When Ti<sub>2</sub>Au<sub>3</sub> (100) [No. 129] (6.7 Å thin film) is calculated with PBEsol+DMFT, the electronic heat capacity coefficient is 22.240 mJ/(mol K²).
We ran r2SCAN on Nb6PdPt [Pm-3] and found that its coefficient of linear expansion at 300 K averaged over the three principal axes is 6.496 10⁻⁶/K, its Grüneisen constant γ at 300 K is 1.715, its constant-pressure heat capacity (Cp) at 300 K is 198.48 J/(mol K) and its entropy at 298.15 K is 287.44 J/(mol K).
We ran r2SCAN on Pd4Cu3Bi [P4/mmm] and found that its hull distance is 35 meV/atom, its crystal binding energy relative to isolated atoms is 3.94 eV atom⁻¹, its total density of states (TDOS) at E<sub>F</sub> is 0.34 per eV per atom, its bare electronic specific heat coefficient γ is 6.48 mJ/(mol K²), its calculated density is 11.54 g/cm³ and its formation energy with SOC is -0.113 eV atom⁻¹.
We ran r2SCAN on V<sub>5</sub>Zn [No. 65] and found that its hull distance is 10 meV/atom, its crystal binding energy relative to isolated atoms is 4.16 eV atom⁻¹, its total density of states (TDOS) at E<sub>F</sub> is 0.80 per eV per atom, its bare electronic specific heat coefficient γ is 11.28 mJ/(mol K²) and its calculated density is 6.46 g/cm³.
When ZrW<sub>2</sub>VC<sub>4</sub> [No. 12] is calculated with PBEsol+DMFT, the electronic heat capacity coefficient is 8.624 mJ/(mol K²).
When SrAl<sub>2</sub>P<sub>2</sub> [No. 194] is calculated with r2SCAN, the isochoric molar heat capacity at 50 K is 20.5 J/(mol K), the isochoric molar heat capacity at 100 K is 56.5 J/(mol K), the isochoric molar heat capacity at 200 K is 96.0 J/(mol K), the isochoric molar heat capacity at 298 K is 110.0 J/(mol K), the isochoric molar heat capacity at 600 K is 120.5 J/(mol K) and the isochoric molar heat capacity at 1000 K is 123.5 J/(mol K).
We ran r2SCAN on MgRh2SnO6 [R3] and found that its S<sub>vib</sub> at 50 K is 6 J/(mol K), its S<sub>vib</sub> at 100 K is 29 J/(mol K), its S<sub>vib</sub> at 200 K is 94 J/(mol K), its S<sub>vib</sub> at 298 K is 157 J/(mol K), its S<sub>vib</sub> at 600 K is 304 J/(mol K) and its S<sub>vib</sub> at 1000 K is 424 J/(mol K).
We ran r2SCAN on elpasolite Cs2NaScF6 [Fm-3m] and found that its S<sub>vib</sub> at 50 K is 35 J/(mol K), its S<sub>vib</sub> at 100 K is 106 J/(mol K), its S<sub>vib</sub> at 200 K is 226 J/(mol K), its S<sub>vib</sub> at 298 K is 312 J/(mol K), its S<sub>vib</sub> at 600 K is 476 J/(mol K) and its S<sub>vib</sub> at 1000 K is 601 J/(mol K).
We ran r2SCAN on SrGaGe<sub>2</sub> [No. 164] and found that its hull distance is 30 meV/atom, its crystal binding energy relative to isolated atoms is 3.56 eV atom⁻¹, its total density of states (TDOS) at E<sub>F</sub> is 0.13 per eV per atom, its bare electronic specific heat coefficient γ is 1.20 mJ/(mol K²) and its calculated density is 5.23 g/cm³.
When CdPbPAs [No. 24] is calculated with PBEsol, the lowest zone-centre optic mode frequency (negative when imaginary) is 40.29 cm^-1, the coefficient of linear expansion at 300 K averaged over the three principal axes is 4.397 10⁻⁶/K, the Grüneisen constant γ at 300 K is 0.496, the constant-pressure heat capacity (Cp) at 300 K is 94.40 J/(mol K) and the entropy at 298.15 K is 160.60 J/(mol K).
We ran PBEsol+DMFT on Co<sub>2</sub>Ni<sub>3</sub>Cu [No. 123] and found that its electronic heat capacity coefficient is 102.18 mJ/(mol K²).
When ScRh5Ga4 [P4/mmm] is calculated with r2SCAN, the hull distance is 63 meV/atom, the crystal binding energy relative to isolated atoms is 5.06 eV atom⁻¹, the total density of states (TDOS) at E<sub>F</sub> is 0.36 per eV per atom, the bare electronic specific heat coefficient γ is 8.6 mJ/(mol K²) and the calculated density is 9.88 g/cm³.
We ran PBEsol+DMFT on CuNiSb [No. 216] and found that its electronic heat capacity coefficient is 3.927 mJ/(mol K²).
When Co2 P2 Pr1 [I4/mmm, #139] is calculated with r2SCAN, the hull distance is 1 meV/atom, the total density of states (TDOS) at E<sub>F</sub> is 0.47 per eV per atom, the bare electronic specific heat coefficient γ is 5.55 mJ/(mol K²), the calculated density is 6.91 g/cm³ and the M<sub>tot</sub> (excl. 4f) is 1.71 μB per formula unit.
When WC-type MoP is calculated with PBEsol+DMFT, the electronic heat capacity coefficient is 2.012 mJ/(mol K²). Experiment gives it a Sommerfeld coefficient of 2.38 mJ/(mol K²) (from the heat capacity, on a single crystal).
When Fe<sub>3</sub>Co<sub>3</sub>Ni<sub>2</sub> [No. 71] is calculated with r2SCAN, the hull distance is 38 meV/atom, the crystal binding energy relative to isolated atoms is 4.82 eV atom⁻¹, the total density of states (TDOS) at E<sub>F</sub> is 0.43 per eV per atom, the bare electronic specific heat coefficient γ is 8.16 mJ/(mol K²) and the calculated density is 8.55 g/cm³.